Simulation summary

## trigonal nickel copper antimonide NiCuSb2 (space group P-3m1)
DFT-LDA results
cell volume per atom: 17.6 Å³/atom
experiment: volume = 18.26 Å³/atom (diffraction)

## cubic V3Fe intermetallic (space group Pm-3n)
r²SCAN results
cell volume per atom: 12.5 Å³/atom

## tetragonal Hf2Si2SbSe (space group P4/nmm)
r²SCAN results
cell volume per atom: 18.9 Å³/atom

## rhombohedral Ga2Al2BN5 (space group R3m)
r2SCAN+rVV10 results
cell volume per atom: 9.9 Å³/atom

## NaLiRu2O6 (space group C2)
MACE-MPA-0 (machine-learned potential) results
remark: doubtful: it relaxed to a cell whose proportions differ from the given one's by over 8%
cell volume per atom: 12.9 Å³/atom

## trigonal SrGeTeO6 (space group P312)
r²SCAN results
cell volume per atom: 13.5 Å³/atom
experiment: volume = 13.34 Å³/atom (diffraction)

## cubic titanium manganese ruthenium antimonide TiMnRuSb (space group F-43m)
r²SCAN results
cell volume per atom: 14.5 Å³/atom

## rhombohedral lithium iron titanium oxide LiFeTi2O6 (space group R3)
GGA-PBEsol results
remark: not the ground state
cell volume per atom: 10.0 Å³/atom

## Eu3S4 (space group I-43d)
DFT-LDA results
cell volume per atom: 20.5 Å³/atom
experiment: volume = 22.14 Å³/atom (diffraction)

## L12 NbIr3, uniaxial strain ∥ [110]: +3%
PET-MAD-S 1.6 (machine-learned potential) results
cell volume per atom: 15.1 Å³/atom
experiment: unstrained NbIr3 (Pm-3m): volume = 14.75 Å³/atom (diffraction)

## monoclinic Gd2MoO6
r²SCAN results
cell volume per atom: 13.2 Å³/atom

## BaMgCuAs2 (space group I-4m2)
GGA-PBEsol results
cell volume per atom: 22.0 Å³/atom